Calculated properties

BaSe in Pm-3m was studied in r2SCAN+rVV10, where its volume per atom equals 30.9 Å³ per atom. Measurements on BaSe (Fm-3m) find a volume of 35.94 Å³/atom (diffraction).
Within r2SCAN meta-GGA, AsMnRu in P-62m, No. 189 is found to have a volume per atom of 14.8 Å³ per atom. Experimentally, it has a volume of 14.76 Å³/atom (diffraction).
Within r2SCAN meta-GGA, a randomly substituted solid solution of Ti0.5Sc0.5B2 in P6/mmm, No. 191 is found to have a volume per atom of 9.2 Å³ per atom.
BaIr3Sn2 in P6/mmm, No. 191 was studied in r2SCAN meta-GGA, where its volume per atom equals 21.0 Å³ per atom.
BiLa3LuSb3 in Amm2, No. 38 (biaxial ε_∥ = +0.75%, (001) plane) was studied in DFT (PBEsol), where its volume per atom equals 32.6 Å³ per atom.
GePdPt in P63mc, No. 186 was studied in r2SCAN meta-GGA, where its volume per atom equals 16.0 Å³ per atom.
GeRb4S6Si in Cm, No. 8 was studied in r2SCAN+rVV10, where its volume per atom equals 29.5 Å³ per atom.
Within r2SCAN+U, Ce2Cl12Rb5 in C2/m, No. 12 is found to have a volume per atom of 33.1 Å³ per atom.
BaGa4O8Sr in F-43m, No. 216 was studied in r2SCAN meta-GGA, where its volume per atom equals 13.0 Å³ per atom.
Cd2Pb2S5Sn in I4mm, No. 107 (biaxial ε_∥ = +0.5%, (110) plane) was studied in r2SCAN meta-GGA, where its volume per atom equals 24.4 Å³ per atom.
Within r2SCAN meta-GGA, Ge3La2MnRh4 in P-4m2, No. 115 is found to have a volume per atom of 18.6 Å³ per atom.
Within r2SCAN meta-GGA, A15 AuTa3 is found to have a volume per atom of 17.7 Å³ per atom. As measured, it has a volume of 17.78 Å³/atom (diffraction).
Within PET-MAD-S 1.6 (machine-learned potential), AsGaIn3P3 in Cm, No. 8 (biaxial ε_∥ = +1.2%, (001) plane) is found to have a volume per atom of 25.3 Å³ per atom.
Within r2SCAN+SOC, AlCd2Ga in C2/m, No. 12 is found to have a volume per atom of 19.7 Å³ per atom.
Bi2Te3-type diindium tritelluride in R-3m, No. 166 (-1.2% strain applied along the [0001] axis) was studied in HSE06+D3(BJ), where its volume per atom equals 28.8 Å³ per atom. Measurements on unstrained In2Te3 (F-43m) find a volume of 35.18 Å³/atom (diffraction).
Cd2Sr in Imma, No. 74 was studied in r2SCAN meta-GGA, where its volume per atom equals 29.0 Å³ per atom. In experiments on it, the volume is 28.46 Å³/atom (diffraction).